Calculated properties

* LiNi4Sb (C2/m): DFT-HSE06 calculated electronic band gap 0.0 eV
* NaCl-type thulium bismuthide: DFT-HSE06 (remark: 4f levels left out) calculated electronic band gap 0.0 eV
* TiSiC2 (P63mc), -1.5% (10-10) biaxial strain: DFT-HSE06 calculated electronic band gap 1.7 eV
* InP1−xNx (x = 0.067) (P63mc), random solid solution: DFT-HSE06 calculated electronic band gap 1.0 eV
* Ga10Si2O19 (Cmc21): DFT-r2SCAN calculated electronic band gap 2.9 eV
* Al2Zn3Y (Cmmm), in the unit cell of YCu3Al2: DFT-PBEsol calculated electronic band gap 0.0 eV
* hafnium nickel tin half-Heusler: HSE06+D3 calculated electronic band gap 0.5 eV [observed: band gap = 0.49 eV (roughly, above 200 K, from the activation of conduction, on a single crystal)]
* 1T-HfSe2 (P-3m1): MN12-SX calculated electronic band gap 1.3 eV [observed: band gap = 1.1 eV]
* YP5 (yttrium pentaphosphide) (P21/m), [100] axis strained by +3%, remaining dimensions unchanged: DFT-HSE06 calculated electronic band gap 0.7 eV
* In5As2Sb3 (C2/m), (100) surface, 11.9 Å film: DFT-HSE06 calculated electronic band gap 0.0 eV [observed: bulk InAs0.4Sb0.6 (alloy, F-43m): optical gap = 0.1 eV (298 K, approximate composition of gap minimum; may be raised by Moss-Burstein shift, optical absorption)]
* Cs2KMnF6 (I4/mmm): DFT-HSE06 calculated electronic band gap 3.6 eV
* B2 germanium monotelluride: OFR2 calculated electronic band gap 0.0 eV [observed: GeTe (amorphous): optical gap = 0.7 eV (298 K, Tauc extrapolation, optical absorption)]
* zircon-type yttrium orthovanadate, [001], [100] shear strain component = +4.5%: r2SCAN+D3(BJ) calculated electronic band gap 3.3 eV [observed: unstrained YVO4 (I41/amd): band gap = 3.5 eV (host of activated phosphor)]
* AlCuV (P4/nmm): DFT-r2SCAN calculated electronic band gap 0.0 eV
* brownmillerite Co2Sr2O5 (Ima2): DFT-HSE06 calculated electronic band gap 0.0 eV
* Li4HP5O15 (P-1): DFT-HSE06 calculated electronic band gap 8.0 eV